{"formula": "chromium(II) selenide", "sg": "P4/nmm, No. 129", "case": "(001) face", "xc": "r²SCAN+rVV10", "work function φ [eV]": 4.78}
{"formula": "InAl5N4As2", "sg": "R3, No. 146", "case": "+0.8% (0001) biaxial strain", "xc": "r2SCAN meta-GGA", "length of lattice vector a [angstrom]": 6.064, "c-axis lattice parameter [angstrom]": 18.03, "crystal density [g/cm^3]": 3.952, "mean distance to the closest neighbouring atom [angstrom]": 1.990, "minimum first-shell coordination distance d_min of N [angstrom]": 1.833, "largest N–ligand distance in the first coordination shell [angstrom]": 1.942}
{"formula": "Mn2FeC", "sg": "P21/c, No. 14", "xc": "r²SCAN + spin-orbit coupling", "total spin magnetisation (μ₀M_spin) [T]": 0.57}
{"formula": "Ce3TiSb5", "sg": "P63/mcm", "xc": "r²SCAN+rVV10", "mean atomic volume [Å³ per atom]": 26.6, "experiment": "volume 26.65 Å³/atom (295 K, diffraction)"}
{"formula": "GeIr2Se5", "sg": "P2/m", "xc": "r²SCAN + spin-orbit coupling", "remark": "The undoped crystal's own electrons and holes change the coefficient by 10 μV/K or more up to 10¹⁸ per cm³ at 600 K and up to 10¹⁹ at 900 K, and the second set's often at heavier doping and lower temperature too. Those values, of which some even have their sign reversed, hang on the gap, and on giving electrons and holes the same relaxation time. r2SCAN usually makes a gap too narrow. HSE06 gives these bands a gap of 1.30 eV", "Seebeck coefficient S of the undoped material at 600 K [μV/K]": -282, "Seebeck coefficient S of the undoped material at 900 K [μV/K]": -212}
{"formula": "K6Si2O7", "sg": "P21/c, No. 14", "case": "N_O, Wyckoff position 2a (0, 0, 0)", "xc": "r²SCAN with HSE06 band edges", "zero-phonon line energy E_ZPL for capture of an electron by the defect with charge 0 [eV]": 2.75, "dFC (electron capture, initial charge state 0) [eV]": 1.18, "average phonon energy ⟨ħω⟩ for electron trapping at a defect of charge 0 [meV]": 77, "HR factor S, lower limit (e⁻ capture, charge state 0)": 15.3, "classical energy barrier to non-radiative electron capture by the defect in charge state 0 [eV]": 0.52, "Eem (radiative e⁻ capture, initial charge 0) [eV]": 1.57}
{"formula": "cubic Cu3B7O13I boracite", "xc": "r²SCAN+U", "Curie-Weiss temperature θCW [K]": -19}
{"formula": "tetragonal Mo5Si3(110)/monoclinic NdCuS2(001) stack", "xc": "r²SCAN+rVV10", "d_min (film–substrate) [angstrom]": 2.42, "interface dipole [eV]": 0.239}
{"formula": "I-43d Cu15Si4(110) on Pnma NiSi(011)", "xc": "r²SCAN+rVV10", "interfacial work of separation [J/m2]": 3.07, "d_min (film–substrate) [angstrom]": 2.21, "contact potential across the interface [eV]": -0.250}
{"formula": "La2Rh4AuSb3", "sg": "P-4m2, No. 115", "xc": "r2SCAN meta-GGA", "minimum rhodium–antimony bond distance d_min [angstrom]": 2.53, "minimum rhodium–gold bond distance d_min [angstrom]": 2.67, "minimum lanthanum–rhodium bond distance d_min [angstrom]": 3.31}
{"formula": "Zr4AuZn3", "sg": "Pmm2, No. 25", "xc": "r2SCAN meta-GGA", "Zr 4d projected DOS at the Fermi level (states/eV per Zr atom)": 1.26, "Au 5d projected DOS at the Fermi level (states/eV per Au atom)": 0.14, "Zn 3d projected DOS at the Fermi level (states/eV per Zn atom)": 0.023}
{"formula": "m-zirconia", "case": "Ge_Zr-F_i", "xc": "HSE06 hybrid DFT", "remark": "Ge_Zr–F_i can rearrange into a lower defect", "(0/1−) level relative to the valence band maximum [eV]": 1.62, "(0/1−) level's depth below the conduction band minimum [eV]": 3.59, "(1−/3−) level relative to the valence band maximum [eV]": 3.84, "(1−/3−) level's depth below the conduction band minimum [eV]": 1.36}
{"formula": "Cs3PrAc2O6", "sg": "C2/m", "xc": "r²SCAN shifted to the HSE06 gap", "remark": "4f levels left out", "threshold energy for direct absorption of 1 per micrometer [eV]": 4.04, "calculated onset–gap separation (E_onset − E_gap) [eV]": 0.19, "threshold energy for direct absorption of 10 per micrometer [eV]": 5.33, "589 nm absorption coefficient due to k-conserving transitions [per μm]": 0.00, "limiting efficiency of a 0.5-micrometre-thick solar cell based on the direct absorption spectrum [%]": 0.0}
{"formula": "BaIr2GaAs", "sg": "I4mm, No. 107", "xc": "PBEsol + spin-orbit coupling", "free-carrier plasma frequency [eV]": 3.0, "⟨v_F²⟩^(1/2) [×10⁶ m/s]": 0.54, "density of states at the Fermi level for both spins [per eV per atom]": 0.24, "λep": 0.22, "transport e-ph coupling strength (λtr)": 0.22, "phonon energy ħω where cumulative λtr(ω) reaches λtr/2 [meV]": 11}
{"formula": "Te in place of Si at the interface of CoSi2(001) on Si(001), sevenfold", "case": "1.69×10¹⁴ per cm²", "xc": "HSE06 hybrid DFT", "remark": "a lone dopant may differ; an idealized interface; the same calculation in r2SCAN failed its lab check", "electron SBH [eV]": 0.60, "hole barrier height [eV]": 0.55}
{"formula": "Ba2PbSnSe3S", "sg": "Pm, No. 6", "xc": "DFT (PBEsol)", "min. optical phonon freq. at Γ (imag. as negative) [cm⁻¹]": 33.53}
{"formula": "Zr4InGaN2", "sg": "P-6m2, No. 187", "xc": "r2SCAN meta-GGA", "bare conduction-electron plasma energy Ep [eV]": 3.37, "minimum principal-axis bare plasma energy ħω_p,min [eV]": 1.63, "energy of the lowest plasmon mode [eV]": 14.68, "solar absorptance αs (opaque) [%]": 45, "visible light transmittance of a 10 nm film [%]": 19, "hyperbolic window width [eV]": 0.00}
{"formula": "orthorhombic Zr3AlN(021)/orthorhombic Zr3N4(100) stack", "xc": "r²SCAN+rVV10", "d_min (film–substrate) [angstrom]": 2.04, "interface dipole [eV]": 0.56}
{"formula": "zinc-blende cadmium selenide", "sg": "F-43m, No. 216", "xc": "HSE06+D3", "mean atomic volume [Å³ per atom]": 27.7, "experiment": "CdSe (P63mc): volume 28.05 Å³/atom (diffraction)"}
{"formula": "V4CrGa4", "sg": "I4/mmm, No. 139", "xc": "r2SCAN meta-GGA", "net magnetization [μB/atom]": 0.00}
{"formula": "Cd2Sn2S3Se", "sg": "Cm, No. 8", "xc": "WC", "calculated band gap Eg [eV]": 0.00}
{"formula": "rhombohedral BaGeF6(11-20)/cubic GeTe(111) stack", "xc": "r²SCAN+rVV10", "interfacial work of separation [J/m2]": 0.23, "d_min (film–substrate) [angstrom]": 2.76, "interface dipole [eV]": -0.02}
{"formula": "Ba2CeSnS6", "sg": "P21/c, No. 14", "xc": "r²SCAN+rVV10", "barium 5p occupation number per atom": 6.0, "VBM-referenced center of mass of the occupied Ba 5p partial DOS [eV]": -11.69, "cerium 5d occupation number per atom": 2.3, "cerium 4f occupation number per atom": 1.0, "VBM-referenced center of mass of the occupied Ce 4f partial DOS [eV]": -0.71, "tin 5s occupation number per atom": 1.1}
{"formula": "Bi2In2Se5", "sg": "R3m, No. 160", "case": "temperature: 300, grain: 20", "xc": "Boltzmann equation in r²SCAN+rVV10", "r2SCAN BTE lattice thermal conductivity at 300 K, averaged over x, y and z [W/mK]": 2.92, "average relative linewidth ⟨Γ/ω⟩ at 300 K from the r2SCAN phonon Boltzmann equation [%]": 2.16, "r2SCAN BTE coherent share of κ_lat at 300 K [%]": 3.68, "orientationally averaged lattice contribution to the thermal conductivity for a crystallite size of 20 nm at 300 K (vdW-corrected r2SCAN) [W/mK]": 1.226}
{"formula": "Ti2CuPd5", "sg": "I4/mmm, No. 139", "xc": "DFT (PBEsol)", "mean density of states in a window of roughly ±0.4 eV centred on EF [states/eV per atom]": 1.110, "spin polarization around the Fermi energy [%]": 25.54, "Voigt–Reuss–Hill shear modulus [GPa]": 79.08, "Young's modulus (Voigt–Reuss–Hill average) [GPa]": 209.2, "largest normal-mode wavenumber at the simulation cell's Brillouin-zone center [cm⁻¹]": 251.5, "largest local spin magnetic moment μ_spin [Bohr magnetons]": 0.362}
{"formula": "sigma-Ta2Al", "sg": "P42/mnm, No. 136", "case": "+1.2% (110) biaxial strain", "xc": "PET-OMAD-S (machine-learned potential)", "energy relative to the unstrained structure [meV/atom]": 4.832, "average in-plane stress (tensile positive) [GPa]": 3.760}
{"formula": "NbMoPt6Zn4", "sg": "I4/mmm", "xc": "DFT (PBEsol)", "polycrystalline P-wave velocity [km s⁻¹]": 4.710, "transverse wave speed cT in a polycrystalline solid [km s⁻¹]": 2.455, "elastic Debye temperature θD [K]": 335.7}
{"formula": "N substituting for As at the AlAs/GaAs(001) heterointerface", "case": "1.56 × 10¹⁴ atoms per square centimeter", "xc": "r2SCAN meta-GGA", "E_seg (relative to bulk GaAs) [eV]": -1.22, "E_seg (relative to bulk AlAs) [eV]": -0.03, "partition energy in AlAs relative to GaAs [eV]": -1.19, "shift of the VBO and CBO (AlAs − GaAs) [eV]": 0.02}
{"formula": "GeSiTe3", "sg": "C2, No. 5", "xc": "HSE06 hybrid DFT", "calculated band gap Eg [eV]": 1.65}
{"formula": "Au6GaGe", "sg": "P-1, No. 2", "xc": "r2SCAN meta-GGA", "ρλ along the worst axis [×10⁻¹⁶ Ω m²]": 14.5}
{"formula": "W2Ta3Ni", "sg": "Cm, No. 8", "xc": "HSE06 hybrid DFT", "formation energy from the elements [eV atom⁻¹]": 0.23}
{"formula": "AgZn2GaSe4", "sg": "I-42m, No. 121", "xc": "r²SCAN + spin-orbit coupling", "spin-orbit splitting energy Δ0 of the valence band [eV]": 0.26, "spin splitting ΔEVB [meV]": 5, "valence-band spin-splitting coefficient α [eV Å]": 0.20, "spin splitting of the conduction band [meV]": 0.00}